First-principles data

When c-zirconium(IV) nitride [No. 220] (600 K) is calculated with r²SCAN, the lattice heat conductivity is 3.8 W/mK, the lattice thermal conductivity κ_pure of isotopically pure material is 4.2 W/mK, the lattice thermal conductivity κ_L for 100 nm grains is 3.5 W/mK, the thermal diffusivity α (lattice only) is 1.1 mm²/s, the volumetric specific heat at constant volume is 3.45 MJ/(m³ K) and the heat-capacity-weighted anharmonic phonon linewidth as a percentage of frequency is 3.2.
We ran r²SCAN on SrHfPd2 [No. 123] and found that its mean atomic volume is 21.7 Å3/atom.
Experimentally, unstrained HgTe (F-43m) has a volume of 33.70 Å³/atom (diffraction). We ran r²SCAN on HgTe [F-43m] (-4.5% biaxial strain in the (001) plane) and found that its mean atomic volume is 34.4 Å3/atom.
We ran r²SCAN on Ca2PdZn [No. 123] and found that its first-neighbor distance r(Ca–Pd) is 3.09 angstrom and its first-neighbor distance r(Ca–Zn) is 3.09 angstrom.
When Ti2NiRh2CuAl2 [No. 115] is calculated with r²SCAN, the d ln M/d ln V is 0.80 and the bulk modulus B is 185 GPa.
When ordered InAs0.875Sb0.125 [No. 121] is calculated with PBEsol+D3, the calculated electronic band gap is 0.00 eV.
We ran r²SCAN on MgNi6In5 [No. 71] and found that its Ni 3d contribution to N(E_F) in states per eV per Ni atom is 0.55, its In 5s contribution to N(E_F) in states per eV per In atom is 0.051 and its In 5p contribution to N(E_F) in states per eV per In atom is 0.27.
When Hf3C2N [No. 164] is calculated with PET-OMat-S (machine-learned potential), the bulk modulus is 242 GPa.
When ZrVO4 [No. 109] is calculated with r²SCAN+U, the VBM offset between the two spin channels is 1.14 eV and the E_CBM(opposite spin) − E_CBM is 0.85 eV.
When Zr2Fe2In [Cmmm] is calculated with r²SCAN, the shear modulus μ is 48.0 GPa, the elastic modulus (E) is 125 GPa, the negative ratio of transverse to axial strain is 0.31, the mass density is 7.44 g/cm3, the bulk modulus B is 107 GPa and the A_U is 2.1.
When K5AmTaP4 [No. 9] is calculated with r²SCAN+rVV10, the VBM offset between the two spin channels is 1.10 eV and the E_CBM(opposite spin) − E_CBM is 0.07 eV.
We ran r²SCAN on Nb6NiGa2 [No. 189] and found that its density of states at the Fermi energy is 0.69 per eV per atom.
When Cu2SbPS6 [Cm] is calculated with r²SCAN, the calculated electronic band gap is 0.56 eV.
When La2P [No. 141] is calculated with PBEsol, the frequency of the lowest Γ-point optical mode (negative values denote imaginary frequencies) is 62.37 cm-1, the e-ph resistivity at 300 K (I ∥ ab) is 53.20 micro-ohm cm, the e-ph resistivity at 300 K (I ∥ c) is 67.45 micro-ohm cm, the electron-phonon coupling constant λ is 0.539 and the electronic mean free path ℓ at 300 K is 3.014 nm.
When the (11-1) facet of Na2CuF4 [No. 14] (terminated by NaF over F, F, NaF and 2 Cu, from the bulk band edges) is calculated with HSE06, the surface ionization potential is 7.54 eV.
We ran MACE-MPA-0 (machine-learned potential) on rubidium tellurate (Rb2TeO4) [No. 139] (remark: without LO-TO splitting) and found that its maximum zone-center phonon frequency (no LO-TO splitting) is 659 cm-1.